First ionization energy
- Cr: 6.77 eV
- U: 6.19 eV